Simulation summary

At the r2SCAN level, Zr3Pd3Sb4 (I-43d) shows a heat capacity C<sub>v</sub> at 50 K of 94 J/(mol K), a heat capacity C<sub>v</sub> at 100 K of 182 J/(mol K), a heat capacity C<sub>v</sub> at 200 K of 229 J/(mol K), a heat capacity C<sub>v</sub> at 298 K of 240 J/(mol K), a heat capacity C<sub>v</sub> at 600 K of 247 J/(mol K) and a heat capacity C<sub>v</sub> at 1000 K of 249 J/(mol K).

At the r²SCAN+rVV10 level, AgAuSe (P2<sub>1</sub>, #4) shows a distance to the convex hull of 59 meV per atom, an E<sub>coh</sub> of 3.28 eV per atom, a D(E<sub>F</sub>) of 0.016 per eV per atom, a γ<sub>band</sub> of 0.12 mJ/(mol K²), a ρ of 9.39 g/cm^3 and a DFT+SOC formation energy of -0.040 eV per atom.

At the r2SCAN level, V<sub>2</sub>Pd<sub>5</sub>Pt (Pbam, #55) shows a distance to the convex hull of 13 meV per atom, an E<sub>coh</sub> of 4.77 eV per atom, a D(E<sub>F</sub>) of 0.74 per eV per atom, a γ<sub>band</sub> of 13.92 mJ/(mol K²), a ρ of 11.75 g/cm^3 and a DFT+SOC formation energy of -0.324 eV per atom.

At the r²SCAN+U level, chromium arsenate (CrAsO4) (Imma, #74) shows a heat capacity C<sub>v</sub> at 50 K of 10.8 J/(mol K), a heat capacity C<sub>v</sub> at 100 K of 36.6 J/(mol K), a heat capacity C<sub>v</sub> at 200 K of 78.6 J/(mol K), a heat capacity C<sub>v</sub> at 298 K of 103.8 J/(mol K), a heat capacity C<sub>v</sub> at 600 K of 133.8 J/(mol K) and a heat capacity C<sub>v</sub> at 1000 K of 143.4 J/(mol K). Measurements on CrAsO4 (phase not stated) find a heat capacity of 119.1 J/(mol K) (298.15 K).

According to r2SCAN, MnAgZn4 (P4/mmm) has a distance to the convex hull of 36 meV per atom, an E<sub>coh</sub> of 2.05 eV per atom, a D(E<sub>F</sub>) of 0.33 per eV per atom, a γ<sub>band</sub> of 4.74 mJ/(mol K²) and a ρ of 8.03 g/cm^3.

At the PBEsol+DMFT level, Co2 Ge1 Ru2 Si1 (P4mm) (cell parameters taken from Co2Ni2GeSi) shows an electronic specific-heat coefficient γ of 24.300 mJ/(mol K²).

At the r2SCAN level, K (Im-3m) shows an electron–phonon coupling constant λ of 0.11, a critical temperature for superconductivity of 0.00 K, an anisotropic superconducting transition temperature of 0.00 K, an electronic specific heat coefficient γ including electron-phonon enhancement of 1.9 mJ/(K² mol of formula units), a total DOS at the Fermi level (both spins) of 0.74 per eV per atom and a ħΩ_p of 4.2 eV. Measurements on K (Im-3m) find an electron–phonon coupling constant of 0.13 (recommended thermodynamic lambda), a Sommerfeld coefficient of 2.08 mJ/(mol K²) (bcc, low-temperature heat capacity) and a plasma energy of 3.72 eV (bcc, optical).

At the PBEsol+DMFT level, GeTi<sub>3</sub>C<sub>3</sub>Sn (Amm2, #38) shows an electronic specific-heat coefficient γ of 9.096 mJ/(mol K²).

According to r2SCAN, Ni<sub>2</sub>CuSb (I4/mmm, #139) has a distance to the convex hull of 67 meV per atom, an E<sub>coh</sub> of 4.00 eV per atom, a D(E<sub>F</sub>) of 0.47 per eV per atom, a γ<sub>band</sub> of 4.40 mJ/(mol K²), a ρ of 9.67 g/cm^3 and a DFT+SOC formation energy of -0.056 eV per atom.

According to r2SCAN, CoRhAs (P4/nmm, #129) has a distance to the convex hull of 108 meV per atom, an E<sub>coh</sub> of 4.60 eV per atom, a D(E<sub>F</sub>) of 0.56 per eV per atom, a γ<sub>band</sub> of 3.99 mJ/(mol K²) and a ρ of 10.03 g/cm^3.

According to r2SCAN, Sr<sub>8</sub>Mn<sub>2</sub>PtN<sub>8</sub> (C2/m, #12) has a distance to the convex hull of 13 meV per atom, an E<sub>coh</sub> of 4.27 eV per atom, a D(E<sub>F</sub>) of 0.40 per eV per atom, a γ<sub>band</sub> of 17.7 mJ/(mol K²), a ρ of 5.18 g/cm^3 and a DFT+SOC formation energy of -0.860 eV per atom.

According to r2SCAN, Ta5WRu4 (P4/mmm) has a distance to the convex hull of 56 meV per atom, an E<sub>coh</sub> of 7.63 eV per atom, a D(E<sub>F</sub>) of 0.75 per eV per atom, a γ<sub>band</sub> of 17.6 mJ/(mol K²), a ρ of 15.53 g/cm^3 and a DFT+SOC formation energy of -0.340 eV per atom.

According to r2SCAN, Sc3SnB (Pm-3m) has an equilibrium volume at 300 K of 20.28 A^3/atom, a ρ(300 K) of 4.33 g/cm^3, a bulk modulus K<sub>0</sub> in the static approximation of 88 GPa, a modulus of hydrostatic compression at a temperature of 0 K of 86 GPa, a modulus of hydrostatic compression at a temperature of 300 K of 85 GPa and a constant-pressure heat capacity at 300 K of 110.5 J/(mol K). As measured, it has a volume of 19.10 Å³/atom (diffraction).

At the PBEsol+DMFT level, the (100) surface of Pt2Ni (I4/mmm) (4.1 Å film) shows an electronic specific-heat coefficient γ of 38.10 mJ/(mol K²).

At the r2SCAN level, Ga-alloyed Pt<sub>2</sub>Al<sub>3</sub> (Ga site fraction 5/12 on the Al sublattice) shows a volume change vs. the unreacted elements of -2.54 %, a formation enthalpy of -0.905 eV/atom and an energy above competing phases of 0.016 eV/atom.

According to r2SCAN, CaAgAu2 (Cmcm) has a distance to the convex hull of 61 meV per atom, an E<sub>coh</sub> of 3.46 eV per atom, a D(E<sub>F</sub>) of 0.29 per eV per atom, a γ<sub>band</sub> of 2.76 mJ/(mol K²), a ρ of 11.11 g/cm^3 and a DFT+SOC formation energy of -0.498 eV per atom.

At the PBEsol+DMFT level, Ti<sub>3</sub>In<sub>5</sub> (Pmmm, #47) shows an electronic specific-heat coefficient γ of 15.152 mJ/(mol K²).

According to PBEsol+DMFT, AlB2-type titanium diboride (TiB2) has an electronic specific-heat coefficient γ of 1.020 mJ/(mol K²). When it is measured, the Sommerfeld coefficient is 1.08 mJ/(mol K²).

According to r²SCAN+rVV10, uranium antimonide (USb) (Pm-3m, #221) has a phonon contribution to the entropy (T = 50 K) of 16.0 J/(mol K), a phonon contribution to the entropy (T = 100 K) of 40.8 J/(mol K), a phonon contribution to the entropy (T = 200 K) of 72.2 J/(mol K), a phonon contribution to the entropy (T = 298 K) of 91.6 J/(mol K), a phonon contribution to the entropy (T = 600 K) of 126.0 J/(mol K) and a phonon contribution to the entropy (T = 1000 K) of 151.4 J/(mol K).

At the PBEsol level, Ca<sub>4</sub>H<sub>5</sub>F<sub>3</sub> (P-43m, #215) shows a mean high-frequency relative permittivity of 3.251, an average linear CTE at 300 K of 15.74 ×10⁻⁶ K⁻¹, a Grüneisen γ(300 K) of 1.405, a constant-pressure heat capacity (Cp) at 300 K of 195.1 J/(mol K), a S at 298.15 K of 194.4 J/(mol K) and a mean long-wavelength refractive index of 1.803.

According to r2SCAN, NiCuZn<sub>4</sub> (C2/m, #12) has a distance to the convex hull of 47 meV per atom, an E<sub>coh</sub> of 2.53 eV per atom, a D(E<sub>F</sub>) of 0.27 per eV per atom, a γ<sub>band</sub> of 3.78 mJ/(mol K²) and a ρ of 8.42 g/cm^3.

At the PBEsol+DMFT at 600 K with a fixed double counting level, HfCoSi<sub>3</sub> (Cmmm, #65) shows a spectral weight on magnetic ions normalised to the total at the poorer edge of the DMFT energy gap, assigned 0 if there is no gap or a broad band sets it of 0.00 % and an electronic heat capacity coefficient by DMFT of 3.70 mJ/(mol K²).

According to r²SCAN+rVV10, magnesium fluorosulfate (MgS2O6F2) (P-3, #147) has a phonon contribution to the entropy (T = 50 K) of 19 J/(mol K), a phonon contribution to the entropy (T = 100 K) of 59 J/(mol K), a phonon contribution to the entropy (T = 200 K) of 135 J/(mol K), a phonon contribution to the entropy (T = 298 K) of 198 J/(mol K), a phonon contribution to the entropy (T = 600 K) of 342 J/(mol K) and a phonon contribution to the entropy (T = 1000 K) of 468 J/(mol K).

At the PBEsol+DMFT level, CsCl-type RhIn (Pm-3m, #221) shows an electronic specific-heat coefficient γ of 4.502 mJ/(mol K²).

According to PBEsol+DMFT, TaRuCoGa (P4/nmm, #129) has an electronic specific-heat coefficient γ of 5.036 mJ/(mol K²).

According to r²SCAN+rVV10, Ag2EuKTe4 (P4mm, No. 99) has a distance to the convex hull of 0.0 meV per atom, an E<sub>coh</sub> of 3.29 eV per atom, a D(E<sub>F</sub>) of 0.58 per eV per atom, a γ<sub>band</sub> of 10.88 mJ/(mol K²), a ρ of 6.61 g/cm^3 and a DFT+SOC formation energy of -0.833 eV per atom.

At the r2SCAN level, CaRuO<sub>4</sub> (I4<sub>1</sub>/amd, #141) shows a phonon contribution to the entropy (T = 50 K) of 12.6 J/(mol K), a phonon contribution to the entropy (T = 100 K) of 44.4 J/(mol K), a phonon contribution to the entropy (T = 200 K) of 102.6 J/(mol K), a phonon contribution to the entropy (T = 298 K) of 146.4 J/(mol K), a phonon contribution to the entropy (T = 600 K) of 237.0 J/(mol K) and a phonon contribution to the entropy (T = 1000 K) of 309.6 J/(mol K).

At the r²SCAN, harmonic level, WRh<sub>2</sub> (Pnma, #62) shows a high-to-low edge ratio of the lowest-lying vibrational band gap at the r2SCAN level (1 if no gap opens) of 1, a zero-point energy (r2SCAN) of 32.7 meV per atom and a vibrational entropy S<sub>vib</sub> at 298 K (r2SCAN) of 93.0 J/(mol K).

According to r2SCAN, NiMnScSi2 (I-4m2, No. 119) has a distance to the convex hull of 42 meV per atom, an E<sub>coh</sub> of 4.91 eV per atom, a D(E<sub>F</sub>) of 0.46 per eV per atom, a γ<sub>band</sub> of 5.35 mJ/(mol K²) and a ρ of 4.89 g/cm^3.

According to r2SCAN, Ba<sub>3</sub>Zn<sub>5</sub> (P6<sub>3</sub>/mmc, #194) has a distance to the convex hull of 10 meV per atom, an E<sub>coh</sub> of 1.89 eV per atom, a D(E<sub>F</sub>) of 0.67 per eV per atom, a γ<sub>band</sub> of 12.72 mJ/(mol K²) and a ρ of 5.55 g/cm^3.

At the r2SCAN level, CaCu<sub>9</sub>Ag<sub>2</sub> (R-3m, #166) shows a distance to the convex hull of 37 meV per atom, an E<sub>coh</sub> of 3.61 eV per atom, a D(E<sub>F</sub>) of 0.31 per eV per atom, a γ<sub>band</sub> of 8.9 mJ/(mol K²) and a ρ of 8.18 g/cm^3.

According to PBEsol+DMFT, Zr<sub>8</sub>OsRu (P-1, #2) has an electronic specific-heat coefficient γ of 29.50 mJ/(mol K²).